- In2AlGaNAs3 (Cm): r²SCAN lowest Γ-point phonon frequency excluding acoustic modes (imaginary reported as negative) 72.19 cm^-1
- RhCuAl2 (P4/mmm, tetragonal): GAM lowest Γ-point phonon frequency excluding acoustic modes (imaginary reported as negative) 146.7 cm^-1
- ZrTiS6 (Pm, monoclinic): HSE06+D3(BJ) lowest Γ-point phonon frequency excluding acoustic modes (imaginary reported as negative) 84.94 cm^-1
- LiAlSe2 (I-42d, tetragonal): PBEsol lowest Γ-point phonon frequency excluding acoustic modes (imaginary reported as negative) 71.98 cm^-1, average ε∞ 5.107, direction-averaged n(0) 2.260, Δn (ne − no) 0.051
- BAl6Sb3As4 (C2/m, monoclinic): r²SCAN lowest Γ-point phonon frequency excluding acoustic modes (imaginary reported as negative) -288.0 cm^-1
- CaCuRuGe2 (I-4m2, tetragonal): HISS lowest Γ-point phonon frequency excluding acoustic modes (imaginary reported as negative) 139.1 cm^-1
- Sr2ZnO2Cl2 (C2/m, monoclinic): r2SCAN+D3(BJ)-ATM lowest Γ-point phonon frequency excluding acoustic modes (imaginary reported as negative) 86.13 cm^-1, average ε∞ 3.235, direction-averaged n(0) 1.799
- BaGeF (R-3m, rhombohedral): PET-MAD-S 1.6 (machine-learned potential) lowest Γ-point phonon frequency excluding acoustic modes (imaginary reported as negative) 79.30 cm^-1
- In4Ga3N7 (R3m): PBEsol lowest Γ-point phonon frequency excluding acoustic modes (imaginary reported as negative) 42.14 cm^-1, lattice thermal conductivity (κxx + κyy + κzz)/3 at 300 K 49.75 W m-1 K-1, lattice contribution to the thermal conductivity normal to the c axis at 300 K 56.65 W m-1 K-1, lattice thermal conductivity κL along c at 300 K 35.97 W m-1 K-1, average lattice thermal conductivity of the isotopically pure crystal at 300 K 51.48 W m-1 K-1
- AuIn2SnBi (P3m1, trigonal): MACE-MPA-0 (machine-learned potential) lowest Γ-point phonon frequency excluding acoustic modes (imaginary reported as negative) 44.90 cm^-1
- Rb3MoO3F3 (R3, rhombohedral): r²SCAN lowest Γ-point phonon frequency excluding acoustic modes (imaginary reported as negative) 59.65 cm^-1, average ε∞ 2.446, direction-averaged n(0) 1.564, Δn (ne − no) -0.064 [experimental value: Rb3MoO3F3 (phase not stated): refractive index 1.583 (at 589 nm)]
- cubic Hf3N4 (I-43d, cubic), -1.5% uniaxial strain along [110]: PBEsol lowest Γ-point phonon frequency excluding acoustic modes (imaginary reported as negative) 101.4 cm^-1
- CdCuOS (P4/nmm), -0.75% biaxial strain in the (100) plane: PBEsol lowest Γ-point phonon frequency excluding acoustic modes (imaginary reported as negative) 23.34 cm^-1
- Ta4Cr (R-3m): PBEsol lowest Γ-point phonon frequency excluding acoustic modes (imaginary reported as negative) 125.7 cm^-1
- CdSb-type ZnAs, at 4 GPa: r²SCAN lowest Γ-point phonon frequency excluding acoustic modes (imaginary reported as negative) 55.38 cm^-1, lattice thermal conductivity (κxx + κyy + κzz)/3 at 300 K 4.252 W m-1 K-1, average lattice thermal conductivity of the isotopically pure crystal at 300 K 4.278 W m-1 K-1 [experimental value: ZnAs (Pbca) at ambient pressure: thermal conductivity 2 W/(m K) (295 K, total conductivity measured at 2-400 K)]
- Zr2SSe3 (P-3m1, trigonal): r2SCAN+rVV10 lowest Γ-point phonon frequency excluding acoustic modes (imaginary reported as negative) 66.75 cm^-1